First-principles data

Calculations on the trigonal CaO<sub>2</sub>H<sub>2</sub>(0001)/monoclinic V<sub>2</sub>O<sub>5</sub>(001) heterojunction with r2SCAN+rVV10 with HSE06 band edges yield a hole barrier from the film into the substrate of 1.65 eV and an electron barrier from the substrate into the film of 4.96 eV. Calculations on Sr<sub>2</sub>VO(PO<sub>4</sub>)<sub>2</sub> in Cc with r2SCAN+U yield a N<sub>v</sub> at 300 K of 6.9e+20 cm⁻³, an E(VB) − E(VB−1) in the spin channel of the valence-band maximum of 0.02 eV and a magnitude of the VBM offset between spin channels of 0.96 eV. With r2SCAN+rVV10, we obtain for C14H30CuN8O2S2 in P-1 an electron effective mass along [010] of 3.4 mₑ and a m<sub>e</sub>* (24° from [001]) of 15 mₑ. Calculations on Fe<sub>2</sub>Co<sub>4</sub>Zn<sub>2</sub>C in I4/mmm with r2SCAN yield an iron 3d density of states at the Fermi energy per eV per iron atom of 0.26, a cobalt 3d density of states at the Fermi energy per eV per cobalt atom of 0.27, a zinc 3d density of states at the Fermi energy per eV per zinc atom of 0.009 and a carbon 2p density of states at the Fermi energy per eV per carbon atom of 0.14. Calculations on YFeGe<sub>3</sub> in I4mm with r2SCAN yield an yttrium 4d density of states at the Fermi energy per eV per yttrium atom of 0.25, an iron 3d density of states at the Fermi energy per eV per iron atom of 1.04, a germanium 4s density of states at the Fermi energy per eV per germanium atom of 0.039 and a germanium 4p density of states at the Fermi energy per eV per germanium atom of 0.17. With r2SCAN, we obtain for Zr<sub>2</sub>TiSnO<sub>8</sub> in P2 (remark: signs depend on the cell's orientation) an ionic part of the EO coefficient r<sub>22</sub> of -5.47 pm/V, an ionic part of the EO coefficient r<sub>43</sub> of -2.68 pm/V, an ionic part of the EO coefficient r<sub>32</sub> of -2.11 pm/V, an ionic part of the EO coefficient r<sub>61</sub> of -2.09 pm/V, an ionic part of the EO coefficient r<sub>12</sub> of -1.71 pm/V and an ionic part of the EO coefficient r<sub>41</sub> of -0.52 pm/V. Calculations on Mg<sub>6</sub>TiO<sub>8</sub> in C2/m with HSE06 yield a calculated min. direct gap of 4.63 eV, a volumetric mass density of 3.61 g/cc and an E<sub>hull</sub> (compound itself excluded from the hull) of 28 meV atom⁻¹. With r2SCAN, we obtain for cubic PdSe<sub>2</sub> a mean atomic volume of 20.2 Å3/atom. As measured, PdSe2 (Pbca) has a volume of 21.20 Å³/atom (diffraction). With r2SCAN+rVV10, we obtain for Ba<sub>2</sub>AuS<sub>3</sub> in Immm an ε<sub>2</sub>^inter(3 eV) of 2.9 and an ε<sub>2</sub>^inter(5 eV) of 5.0. Calculations on Sr<sub>3</sub>TaF<sub>11</sub> in P2<sub>1</sub>/c with r2SCAN+rVV10 yield a magnetic moment per atom of 0.00 μB per atom. Calculations on Nd3Tb3CrSbTe in P-6 with PBEsol yield a volumetric mass density of 8.06 g/cc, an E<sub>hull</sub> (compound itself excluded from the hull) of 118 meV atom⁻¹ and a DOS(E<sub>F</sub>) of 0.99 per eV per atom. Calculations on ordered SrPd<sub>2</sub>Sn<sub>0.5</sub>Si<sub>1.5</sub> in P-4m2 with r2SCAN yield a DOS at E<sub>F</sub> of 0.44 per eV per atom. With r2SCAN+rVV10, we obtain for K<sub>4</sub>AgAt<sub>3</sub> in Cmmm a calculated min. direct gap of 2.08 eV, a calculated band gap including spin-orbit coupling of 2.05 eV and a calculated min. direct gap (incl. SOC) of 2.05 eV. Calculations on K2Hg3Ge2S8 in C2 with r2SCAN+rVV10 yield a VB1–VB2 splitting of 0.39 eV. With r2SCAN with HSE06 band edges, we obtain for Si on Ga's site in Ag2Ga2SeS3 in C2 a (+/0) level relative to the valence band maximum of 2.00 eV and a (+/0) level's depth below the conduction band minimum of 0.03 eV. With r2SCAN shifted to the HSE06 gap, we obtain for RbSrRhF<sub>6</sub> in Imma a threshold energy for direct absorption of 1 per micrometer of 4.00 eV, a calculated blueshift of the absorption onset from the bandgap of 0.64 eV, a threshold energy for direct absorption of 10 per micrometer of 4.05 eV, an α<sub>direct</sub> at λ = 589 nm of 0.00 per μm and an ideal PCE at 0.5 μm absorber thickness (direct transitions only) of 0.5 %. With r2SCAN+rVV10, we obtain for C<sub>14</sub>H<sub>10</sub>ClNO<sub>6</sub> in P-1 a N 2p PDOS per atom integrated over occupied states of 3.8, an occupied N 2p band center relative to the valence band maximum of -6.85 eV, a Cl 3p PDOS per atom integrated over occupied states of 5.1 and an occupied Cl 3p band center relative to the valence band maximum of -3.21 eV. Calculations on C<sub>4</sub>H<sub>5</sub>N<sub>3</sub>S in P-1 with r2SCAN+rVV10 yield a m<sub>h</sub>* at 6° from [11−1] of 3.6 mₑ, a m<sub>h</sub>* at 18° from [1−11] of 5.6 mₑ and a m<sub>h</sub>* at 6° from [011] of 11 mₑ. Calculations on K<sub>3</sub>PaGe<sub>2</sub>O<sub>8</sub> in P-3m1 with HSE06 yield a calculated band gap of 4.21 eV. Calculations on Ag(111) bonded to fluorite-structured SrF<sub>2</sub>(110) with r2SCAN+rVV10 (remark: this method failed a lab check: a work of adhesion's change between two substrates) yield a W<sub>sep</sub> of 0.41 J/m², an adhesion work (no more than twice the surface energy of the metal) of 0.41 J/m² and a Young's contact angle of 132 deg. Calculations on BaIrZn2In in P4/mmm with r2SCAN yield a Ba 5p PDOS per atom integrated over occupied states of 6.0, an E<sub>F</sub>-referenced center of mass of the occupied Ba 5p partial DOS of -14.43 eV, an Ir 5d PDOS per atom integrated over occupied states of 8.4, an E<sub>F</sub>-referenced center of mass of the occupied Ir 5d partial DOS of -2.79 eV, a Zn 3d PDOS per atom integrated over occupied states of 10 and an E<sub>F</sub>-referenced center of mass of the occupied Zn 3d partial DOS of -7.10 eV. With r2SCAN, we obtain for Zr<sub>2</sub>CuAs<sub>4</sub> in P-4m2 a rigidity modulus of 59.3 GPa, a Young's modulus (Y) of 152 GPa, a Poisson ratio (ν) of 0.28, a volumetric mass density of 6.98 g/cc, a hydrostatic bulk modulus of 112 GPa and an elastic anisotropy (universal index) of 0.38. Calculations on K2PdF3Cl in Amm2 with PET-MAD-S 1.6 (machine-learned potential) yield a min. optical phonon freq. at Γ (imag. as negative) of 64.68 cm-1. With LDA, we obtain for MgZr<sub>3</sub>C<sub>2</sub> in P6<sub>3</sub>/mmc a D(E) averaged from about 0.4 eV below to about 0.4 eV above E<sub>F</sub> of 0.553 states/eV per atom. Calculations on Fe<sub>3</sub>Sb(PO<sub>4</sub>)<sub>6</sub> in R3 with r2SCAN+U yield a P 3p PDOS per atom integrated over occupied states of 1.0, an E<sub>F</sub>-referenced center of mass of the occupied P 3p partial DOS of -5.07 eV, an O 2p PDOS per atom integrated over occupied states of 5.0 and an E<sub>F</sub>-referenced center of mass of the occupied O 2p partial DOS of -2.94 eV. Calculations on the SrHfO<sub>3</sub>/SrTiO<sub>3</sub> interface on a (001) KTaO<sub>3</sub> substrate with a dielectric-dependent hybrid + spin-orbit coupling yield a hole barrier from the first layer into the second layer of -0.741 eV, a calculated energy gap of the first layer of 6.31 eV and a calculated energy gap of the second layer of 3.37 eV. Calculations on the (1 0 0) surface of CdZn<sub>2</sub>O<sub>3</sub> in I-4m2 (t<sub>film</sub> = 9.9 Å) with WC yield a calculated lowest direct bandgap of 0.747 eV. Calculations on the tetragonal HfO<sub>2</sub>(001)/orthorhombic GeAsSe(001) interface with r2SCAN+rVV10 yield a W<sub>sep</sub> of 0.49 J/m², a closest atomic contact across the interface of 2.99 Å and an interfacial dipole of 0.78 eV. Calculations on Co substituting for Ru in ZrRuIrAl in F-43m (1 in 8) with TPSSh yield a calculated widest band gap in the vicinity of the Fermi level of 0.218 eV, a calculated HOMO-LUMO gap of 0.000 eV, a total spin moment per cell of 1 μ_B and a maximum local spin moment of 1.411 μ_B. Calculations on the (1 0 0) surface of Zr<sub>6</sub>Pd<sub>7</sub>Al<sub>16</sub> in Fm-3m (terminated by a half layer of Pd, with Zr beneath) with r2SCAN yield a surface relaxation Δz of the outer Pd atoms (relative to the slab center, outward positive) of -0.38 Å. With LDA+SOC, we obtain for Fe2As2O7 in C2/m (on the lattice of Fe2P2O7) a calculated band gap of 0.00 eV. With r2SCAN, we obtain for HfV<sub>14</sub>W in Cmmm a DOS at E<sub>F</sub> with SOC of 1.25 per eV per atom and a SOC-corrected cohesive energy of 4.87 eV per atom.